Within r2SCAN, LaMg3N3 (space group P-6m2) is found to have a calculated least direct gap of 1.52 eV.
C14H8S2 (space group P21/c) was studied in r2SCAN+rVV10, where its calculated least direct gap equals 2.78 eV. Measurements on it find an optical gap of 3.25 eV (powder, absorption edge in diffuse reflectance).
Within HSE06, K4Zn2SnGe (space group Amm2) is found to have a calculated least direct gap of 0.99 eV, a calculated band gap with spin-orbit coupling of 0.66 eV and a calculated least direct gap with spin-orbit coupling of 0.99 eV.
calcite-type FeBO3 was studied in HSE06, where its calculated least direct gap equals 3.72 eV.
Within HSE06, NaLiCr2N4 (space group I-4) is found to have a calculated least direct gap of 0.31 eV.
Within HSE06, La4Ti5Te3O24 (space group P1) is found to have a calculated least direct gap of 3.32 eV, a calculated band gap with spin-orbit coupling of 3.26 eV and a calculated least direct gap with spin-orbit coupling of 3.32 eV.
Within r2SCAN, Cu2MnSnTe2S2 (space group C2) is found to have a calculated least direct gap of 0.35 eV and a calculated band gap with spin-orbit coupling of 0.32 eV.
Within r2SCANh, BaMnO3 (space group P63mc) (structure optimized with r2SCAN+U) is found to have a calculated least direct gap of 3.61 eV.